Simulation summary

formula & symmetry & case & functional & remark & result & experiment \\
\hline
chalcopyrite GaAs₀.₅P₀.₅ & - & - & DFT (r2SCAN) & - & ΔHf -0.49 eV per atom & - \\
shandite-type Ni₃Sn₂S₂ & R3̄m & -1.2% uniaxial strain along [0001] & DFT (PBEsol) & - & electronic density of states near the Fermi level (within about 0.2 eV) 0.489 states/eV per atom; ΔE vs. the undeformed cell 1.052 meV/atom; uniaxial tensile stress (negative in compression) -1.875 GPa & - \\
CsSiN2H & Cmcm & - & r²SCAN+rVV10 & - & mass density 3.88 g/cc; E_hull (compound itself excluded from the hull) 33 meV/atom; E_coh per atom 4.31 eV per atom; DOS at EF 0.08 per eV per atom & - \\
CaGeSiO₅ & C2/c & - & a calculation of effective masses (r²SCAN on HSE06's structure, without spin-orbit coupling) & - & ⟨mh*⟩ 3.10 m₀; electron effective mass for density of states calculations 0.47 m₀; electron effective mass in the lightest direction 0.43 m₀; largest principal value of the conduction-band effective mass tensor 0.54 m₀; vertical energy gap from the conduction band edge to the next band up 2.57 eV; hole DOS mass 8.06 m₀ & - \\
potassium nickel fluoride (K₃Ni₂F₈) & Pmma & - & r²SCAN+U & - & ΔHf -2.59 eV per atom & - \\
Co-Pd-Ag-Sn compound Co₂Pd₂Ag₅Sn₃ & P3m1 & - & MACE-MPA-0 (machine-learned potential) & - & incompressibility 91 GPa & - \\
ArHfCl₃ & P6₃/mmc & - & r²SCAN+rVV10 & - & minimum plasma energy over polarizations 0.20 eV; flat-surface solar absorptance 71 %; localised surface plasmon Q factor (−ε1/ε2) for 633 nm light 0.00; 633 nm reflectivity 35 % & - \\
L21 Co₂MnGe & - & - & DFT (PBE) & - & ΔHf -0.23 eV per atom & formation enthalpy = -126.4 kJ/mol (powder, 298 K, high-temperature direct synthesis calorimetry) \\
scheelite-type CaSeO₄ & - & - & an optimally tuned hybrid with spin-orbit coupling & - & calculated Eg 7.22 eV & - \\
WMoIrPt & Pmm2 & - & PET-OMat-S (machine-learned potential) & without LO-TO splitting & highest-frequency Γ mode without LO–TO splitting 201 cm-1 & - \\
molybdenum phosphide (Mo₇P) & Pm3̄ & - & DFT (PBE) & - & ΔHf -0.01 eV per atom & - \\
Rb₃CuO₂I & Fmmm & - & r²SCAN+rVV10 & - & volume per atom 26.5 A^3/atom & - \\